AgZn₂BO₄ (space group I4̄2m, no. 121) by r2SCAN meta-GGA -> bulk modulus B_0 165 GPa
Be2SeS (space group R3m) by diffusion Monte Carlo on cohesion (with LDA's fixed nodes, against r2SCAN) -> DMC correction to E_coh -0.18 eV/atom
Mg₃Pd₂Ga₂ (space group R3̄m, no. 166) by r2SCAN meta-GGA -> N(E_F) 0.24 per eV per atom
CsAgHg₂Cl₆ (space group C2/c, no. 15) by r2SCAN+rVV10 -> number of electrons in occupied 3p states per Cl atom 5.6, centre of gravity of the occupied Cl 3p states with respect to the top of the valence band -2.20 eV
EuHg (space group Pm3̄m, no. 221) by DFT (PBEsol) -> magnetic moment 3.5 Bohr magnetons per atom
NbS (space group I4₁md, no. 109) by r2SCAN meta-GGA -> bulk modulus B_0 190 GPa
Ca₂MnB₁₀ (space group Pbam, no. 55) by r2SCAN meta-GGA -> bare plasma frequency ω_pl 1.14 eV, rms Fermi velocity ⟨v_F²⟩^(1/2) 3.19 ×10⁵ m/s, ρλ 132 ×10⁻¹⁶ Ω m², minimum plasma energy ħω_p 0.87 eV, largest intraband plasma frequency 1.48 eV, electrical resistivity times electron mean free path (ρ·λ) for transport along the best axis 85.0 ×10⁻¹⁶ Ω m²
HfNb3Sn2C2 (space group P3m1) by r2SCAN meta-GGA -> orbital-resolved DOS at E_F for Hf 5d (eV⁻¹ per Hf atom) 0.54, orbital-resolved DOS at E_F for Nb 4d (eV⁻¹ per Nb atom) 0.89, orbital-resolved DOS at E_F for Sn 5s (eV⁻¹ per Sn atom) 0.043, orbital-resolved DOS at E_F for Sn 5p (eV⁻¹ per Sn atom) 0.22, orbital-resolved DOS at E_F for C 2p (eV⁻¹ per C atom) 0.096
Co₄NiAg₃ (space group Cmmm, no. 65) by DFT-LDA -> E_form 0.4 eV/atom
Pb₅Bi₂Te₈ (space group P3̄m1, no. 164) by r2SCAN+rVV10 -> bulk modulus B_0 38 GPa
TbRh₂Si₂ (space group I4/mmm, no. 139) by r2SCAN meta-GGA (remark: metallic, and in good metals electrons carry most of the heat) -> Pugh's ratio B/G 1.71, longitudinal sound velocity v_L 5.87 km s⁻¹, shear wave velocity 3.36 km s⁻¹, mean sound speed 3.74 km s⁻¹, characteristic Debye temperature Θ 439 K, κ_min 1.1 W/(m K)
C₁₇H₁₂MnNO₄ (space group P1̄, no. 2) by r2SCAN+rVV10 -> energy separation ΔE to the next valence band 0.16 eV
Pt₂Ag₈Au (space group C2/m, no. 12) by r2SCAN meta-GGA -> E_form 0.0 eV/atom
MoIn₄ (space group Im3̄m, no. 229) by r2SCAN meta-GGA -> shear modulus of elasticity 52.7 GPa, modulus of elasticity 129 GPa, negative ratio of transverse to axial strain 0.22, D_calc 7.18 g/cm3, incompressibility K 77.7 GPa, A^U 0.10
monoclinic Cu₂SiS₃ by AMSET (on r2SCAN's bands) -> electron mobility in the photodiode 473.6 cm² V⁻¹ s⁻¹, μ_p in the photodiode 39.1 cm² V⁻¹ s⁻¹
Ag₃AsO₄ (space group R3c, no. 161) by HSE06 hybrid DFT -> calculated bandgap energy 1.4 eV; vs expt.: Ag3AsO4 (P-43n): optical gap 1.55 eV (from a Tauc plot for direct transitions, at an unstated temperature, by diffuse reflectance, on a powder)